amorphous zinc germanium aluminum oxide (Zn₀.₆₇Ge₀.₂₈Al₀.₀₅O₁.₃₀₅) was studied in r2SCAN+rVV10 (remark: a learned potential made the glass), where its vibrational entropy at 300 K equals 2.56 k_B per atom and its zero-point energy equals 66.9 meV/atom.
Measurements on In (face-centred tetragonal, I4/mmm) find a density of 7.31 g/cm³ (293 K). Measurements on In (tetragonal, I4/mmm) find a cohesive energy of 2.52 eV per atom and a Sommerfeld coefficient of 1.6 mJ/(mol K²). In in Cmce was studied in DFT (r2SCAN), where its energy above hull equals 0.0 meV/atom, its cohesive energy equals 2.42 eV/atom, its states at Fermi level equals 0.22 per eV per atom, its unenhanced Sommerfeld coefficient equals 0.52 mJ/(mol K²) and its density equals 6.60 g/cm³.
TiMoRu6 in P4/mmm was studied in PBEsol+DMFT, where its electronic heat capacity coefficient γ equals 26.280 mJ/(mol K²).
Within DFT (r2SCAN), Ca2Pt4Ga3Si in P-4m2 is found to have an energy above hull of 31 meV/atom, a cohesive energy of 4.96 eV/atom, a states at Fermi level of 0.44 per eV per atom, an unenhanced Sommerfeld coefficient of 10.5 mJ/(mol K²), a density of 9.96 g/cm³ and a formation energy with spin-orbit coupling of -0.932 eV/atom.
Within PBEsol+DMFT, Nb₂AlMo in Fm3̄m is found to have an electronic heat capacity coefficient γ of 13.032 mJ/(mol K²).
IrAl₅ in I4/mcm was studied in DFT (r2SCAN), where its energy above hull equals 10 meV/atom, its cohesive energy equals 4.67 eV/atom, its states at Fermi level equals 0.26 per eV per atom, its unenhanced Sommerfeld coefficient equals 3.66 mJ/(mol K²), its density equals 5.45 g/cm³ and its formation energy with spin-orbit coupling equals -0.487 eV/atom.
CaCuP₂O₇ in P2₁/c was studied in DFT (r2SCAN), where its isochoric heat capacity (50 K) equals 25 J/(mol K), its isochoric heat capacity (100 K) equals 75 J/(mol K), its isochoric heat capacity (200 K) equals 141 J/(mol K), its isochoric heat capacity (298 K) equals 180 J/(mol K), its isochoric heat capacity (600 K) equals 238 J/(mol K) and its isochoric heat capacity (1000 K) equals 260 J/(mol K).
Ag₃Pd₃Te₈ in R3̄m was studied in r2SCAN+rVV10, where its energy above hull equals 111 meV/atom, its cohesive energy equals 3.20 eV/atom, its states at Fermi level equals 0.69 per eV per atom, its unenhanced Sommerfeld coefficient equals 23.0 mJ/(mol K²), its density equals 7.31 g/cm³ and its formation energy with spin-orbit coupling equals -0.139 eV/atom.
Within DFT (r2SCAN), Ta₆Mo₅Au in Immm is found to have an energy above hull of 16 meV/atom, a cohesive energy of 6.79 eV/atom, a states at Fermi level of 0.49 per eV per atom, an unenhanced Sommerfeld coefficient of 13.9 mJ/(mol K²), a density of 14.53 g/cm³ and a formation energy with spin-orbit coupling of -0.194 eV/atom.
Within PBEsol, harmonic, LiTiO₂ in I4₁/amd is found to have a ratio of the lowest phonon gap's upper edge to its lower (1 if there is no gap) by PBEsol of 1.06, a zero-point energy by PBEsol of 72.8 meV per atom, a vibrational entropy at 298 K by PBEsol of 56.8 J/(mol K) and a harmonic heat capacity per volume at 298 K by PBEsol of 3.62 MJ/(m³·K).
Within r2SCAN+rVV10, amorphous ITZO (In:Sn:Zn = 60:30:10) (remark: a learned potential made the glass) is found to have a vibrational entropy at 300 K of 2.62 k_B per atom and a zero-point energy of 62.5 meV/atom.
B19 TiAu in Pmma was studied in PBEsol+DMFT, where its electronic heat capacity coefficient γ equals 13.040 mJ/(mol K²).
Within harmonic phonons (r2SCAN+U, with PBEsol+U's Born charges), Ca₃V₂Si₃O₁₂ in Ia3̄d is found to have a vibrational entropy at 298 K by r2SCAN+U of 290 J/(mol K), a harmonic heat capacity at 298 K by r2SCAN+U of 342 J/(mol K), a lowest phonon among the waves that double the cell (negative if imaginary) by r2SCAN+U of 110 cm⁻¹, a ratio of the lowest phonon gap's upper edge to its lower (1 if there is no gap) by r2SCAN+U of 1.2, a most imaginary phonon (negative, or 0 if there is none) by r2SCAN+U of 0 cm⁻¹ and a lowest optical phonon at Γ (negative if imaginary) by r2SCAN+U of 135 cm⁻¹.
Mg₄P₆ON₁₂ in I4̄3m was studied in DFT (r2SCAN), where its isochoric heat capacity (50 K) equals 16 J/(mol K), its isochoric heat capacity (100 K) equals 85 J/(mol K), its isochoric heat capacity (200 K) equals 225 J/(mol K), its isochoric heat capacity (298 K) equals 327 J/(mol K), its isochoric heat capacity (600 K) equals 478 J/(mol K) and its isochoric heat capacity (1000 K) equals 534 J/(mol K).
Within DFT (r2SCAN), V₂Ni₅Rh₂ in P1̄ is found to have an energy above hull of 103 meV/atom, a cohesive energy of 4.99 eV/atom, a states at Fermi level of 0.92 per eV per atom, an unenhanced Sommerfeld coefficient of 19.62 mJ/(mol K²) and a density of 9.45 g/cm³.
Within DFT (r2SCAN), MgIrB in P6̄m2 is found to have an energy above hull of 58 meV/atom, a cohesive energy of 5.45 eV/atom, a states at Fermi level of 0.25 per eV per atom, an unenhanced Sommerfeld coefficient of 1.77 mJ/(mol K²), a density of 8.86 g/cm³ and a formation energy with spin-orbit coupling of -0.422 eV/atom.
When YAlO3 (Pnma) is measured, the heat capacity is 91.3 J/(mol K) (298 K, quoted from Aggarwal et al.). Within r2SCAN, quasi-harmonic to first order, at constant pressure, with the electrons' part, if any, YAlO3 in Pnma is found to have a heat capacity at constant pressure at 300 K by r2SCAN of 91.5 J/(mol K).
Within PET-OMAD-S (machine-learned potential), ScZr₃C in Pm3̄m is found to have a lowest optical phonon at the zone centre (negative if imaginary) of 157.1 cm⁻¹, a mean linear thermal expansion coefficient at 300 K of 6.792 10⁻⁶/K, a mean Grüneisen parameter at 300 K of 1.199, a heat capacity at constant pressure at 300 K of 111.75 J/(mol K) and an entropy at 298.15 K of 149.20 J/(mol K).
Nb₂Si in I4/mcm was studied in PET-OMAD-S (machine-learned potential), where its lowest optical phonon at the zone centre (negative if imaginary) equals 67.10 cm⁻¹, its mean linear thermal expansion coefficient at 300 K equals 8.354 10⁻⁶/K, its mean Grüneisen parameter at 300 K equals 1.593, its heat capacity at constant pressure at 300 K equals 69.18 J/(mol K) and its entropy at 298.15 K equals 90.12 J/(mol K).
Within DFT (r2SCAN), Sc₂Zn₂Ga₃ in Cmcm is found to have an energy above hull of 39 meV/atom, a cohesive energy of 3.30 eV/atom, a states at Fermi level of 0.31 per eV per atom, an unenhanced Sommerfeld coefficient of 5.11 mJ/(mol K²) and a density of 5.84 g/cm³.
Y2Sc6O in I4/mmm was studied in DFT (r2SCAN), where its energy above hull equals 112 meV/atom, its cohesive energy equals 4.52 eV/atom, its states at Fermi level equals 1.21 per eV per atom, its unenhanced Sommerfeld coefficient equals 25.74 mJ/(mol K²) and its density equals 3.59 g/cm³.
TaW in Cm was studied in DFT (r2SCAN), where its energy above hull equals 13 meV/atom, its cohesive energy equals 8.06 eV/atom, its states at Fermi level equals 0.69 per eV per atom, its unenhanced Sommerfeld coefficient equals 3.26 mJ/(mol K²), its density equals 17.98 g/cm³ and its formation energy with spin-orbit coupling equals -0.091 eV/atom.
Within DFT (r2SCAN), YZnGa in Immm is found to have an energy above hull of 38 meV/atom, a cohesive energy of 3.45 eV/atom, a states at Fermi level of 0.57 per eV per atom, an unenhanced Sommerfeld coefficient of 4.05 mJ/(mol K²) and a density of 6.17 g/cm³.
RhPd₅Zn₆ in Cmmm was studied in DFT (r2SCAN), where its energy above hull equals 1 meV/atom, its cohesive energy equals 3.49 eV/atom, its states at Fermi level equals 0.27 per eV per atom, its unenhanced Sommerfeld coefficient equals 7.7 mJ/(mol K²) and its density equals 10.32 g/cm³.